Computed values

Within r2SCAN, Ag$_{3}$PS$_{4}$ (silver thiophosphate) (Pmn2$_{1}$, orthorhombic) (ε$_{biax}$ = +1% in the (100) plane, all other strains zero) (remark: without LO-TO splitting) is found to have a top optical phonon of 525 cm-1.

Within r2SCAN, VInSe$_{3}$ (P2$_{1}$/m, monoclinic) (remark: without LO-TO splitting) is found to have a top optical phonon of 301 cm-1.

Within PET-OMat-S (machine-learned potential), Sr3As2 (Immm) (remark: without LO-TO splitting) is found to have a top optical phonon of 152 cm-1.

Within PBEsol, GaAl3P3Sb (R3m) (remark: without LO-TO splitting) is found to have a top optical phonon of 410 cm-1.

Within rVV10, TaS$_{2}$ (tantalum disulfide) (R$\bar{3}$m, rhombohedral) (-2.4% uniaxial deformation along [1$\bar{1}$00]) (remark: without LO-TO splitting) is found to have a top optical phonon of 363 cm-1. In the lab, unstrained TaS2 (2H, P63/mmc) shows a highest zone-centre phonon of 404 cm⁻¹ (single crystal, 300 K, Raman spectroscopy).

Pt$_{2}$PbSrBa$_{2}$O$_{6}$ (Cm, monoclinic) (-0.8% (010) biaxial strain) was studied in SevenNet-l3i5 (machine-learned potential) (remark: without LO-TO splitting), where its top optical phonon equals 534 cm-1.

Within HSEsol, chalcopyrite zinc germanium phosphide (remark: without LO-TO splitting) is found to have a top optical phonon of 411 cm-1. In experiments on ZnGeP2 (I-42d), the highest zone-centre phonon is 399 cm⁻¹ (optical phonon spectroscopy).

Ni$_{7}$Ti$_{5}$ (P$\bar{3}$m1, trigonal) was studied in PBEsol (remark: without LO-TO splitting), where its top optical phonon equals 390 cm-1.

Within vdW-DF-cx, FePd (iron palladium) (Pm$\bar{3}$m, cubic) (remark: not the ground state; without LO-TO splitting) is found to have a top optical phonon of 180 cm-1.

Within r2SCAN+rVV10, hexagonal sodium bismuthide (P6$_{3}$/mmc, hexagonal) (remark: without LO-TO splitting) is found to have a top optical phonon of 196 cm-1.

Within PBEsol, Ag$_{2}$CaBaTe$_{2}$F$_{2}$ (P4mm, tetragonal) (remark: without LO-TO splitting) is found to have a top optical phonon of 252 cm-1.

Within PET-MAD-S 1.6 (machine-learned potential), Ti4Ta4CrMo (P-1) (-3.6% biaxial strain in the (001) plane, other dimensions held) (remark: without LO-TO splitting) is found to have a top optical phonon of 277 cm-1.

Within r2SCAN, SnGa$_{4}$O$_{7}$ (Pmn2$_{1}$, orthorhombic) (remark: without LO-TO splitting) is found to have a top optical phonon of 834 cm-1.

Within MACE-MPA-0 (machine-learned potential), Ru$_{3}$W (I4/mmm, tetragonal) (remark: without LO-TO splitting) is found to have a top optical phonon of 152 cm-1.

ScBiS3 (R3c) (-1.6% uniaxial strain along [1-100]) was studied in HSE06 (remark: without LO-TO splitting), where its top optical phonon equals 345 cm-1.

Within PBEsol, BiZn$_{4}$CsAs$_{2}$ (P4/mmm, tetragonal) (-2% uniaxial deformation along [001]) (remark: without LO-TO splitting) is found to have a top optical phonon of 206 cm-1.

Within r2SCAN, CrB-type GaSc (remark: without LO-TO splitting) is found to have a top optical phonon of 241 cm-1.

AuAgBa$_{2}$O$_{4}$ (C2/m, monoclinic) (+1.12% shear, axes [100] and [001]) was studied in PBE0+SOC (remark: without LO-TO splitting), where its top optical phonon equals 581 cm-1.

NdNbO4 (C2/c) was studied in r2SCAN (remark: without LO-TO splitting), where its top optical phonon equals 810 cm-1.

scheelite-type BaWO4 (I41/a) (-1% biaxial strain in the (001) plane) was studied in r2SCAN (remark: without LO-TO splitting), where its top optical phonon equals 941 cm-1. Experimentally, unstrained BaWO4 (scheelite, I41/a) has a highest zone-centre phonon of 926 cm⁻¹ (single crystal, 300 K, Raman scattering).

Within PET-OMat-S (machine-learned potential), antifluorite dimagnesium carbide (remark: without LO-TO splitting) is found to have a top optical phonon of 363 cm-1.

Within PBEsol, IrLiRb$_{2}$Br$_{6}$ (P$\bar{3}$m1, trigonal) (remark: without LO-TO splitting) is found to have a top optical phonon of 274 cm-1.

VSr$_{2}$O$_{4}$ (P2$_{1}$/c, monoclinic) was studied in r2SCAN+U (remark: without LO-TO splitting), where its top optical phonon equals 784 cm-1. In the lab, VSr2O4 (I4/mmm) shows a highest zone-centre phonon of 605 cm⁻¹ (polycrystal, 280 K, Lorentz fit to infrared reflectivity).

Within PET-OMat-S (machine-learned potential), Al$_{3}$Ga$_{3}$In$_{2}$P$_{8}$ (P3m1, trigonal) (remark: without LO-TO splitting) is found to have a top optical phonon of 441 cm-1.

Ru$_{2}$ThSi$_{2}$ (I4/mmm, tetragonal) was studied in r2SCAN (remark: without LO-TO splitting), where its top optical phonon equals 386 cm-1.

Ni2AgCuSn4 (P-3m1) was studied in SevenNet-l3i5 (machine-learned potential) (remark: without LO-TO splitting), where its top optical phonon equals 220 cm-1.

Pb3MgS4 (I-43m) was studied in r2SCAN (remark: without LO-TO splitting), where its top optical phonon equals 258 cm-1.

HfWSeTe3 (Pm) was studied in rVV10 (remark: without LO-TO splitting), where its top optical phonon equals 207 cm-1.

Within MACE-MPA-0 (machine-learned potential), GaFe$_{5}$ (Cmmm, orthorhombic) (remark: without LO-TO splitting) is found to have a top optical phonon of 280 cm-1.

Within PBEsol, AlW$_{6}$Ta (R$\bar{3}$m, rhombohedral) (remark: without LO-TO splitting) is found to have a top optical phonon of 313 cm-1.

Ga2In3As3Sb2 (Imm2) was studied in PET-MAD-S 1.6 (machine-learned potential) (remark: without LO-TO splitting), where its top optical phonon equals 247 cm-1.

Within PBEsol, niobium gallium carbide MAX phase (P6$_{3}$/mmc, hexagonal) (+1.6% (10$\bar{1}$0) biaxial strain) (remark: without LO-TO splitting) is found to have a top optical phonon of 660 cm-1.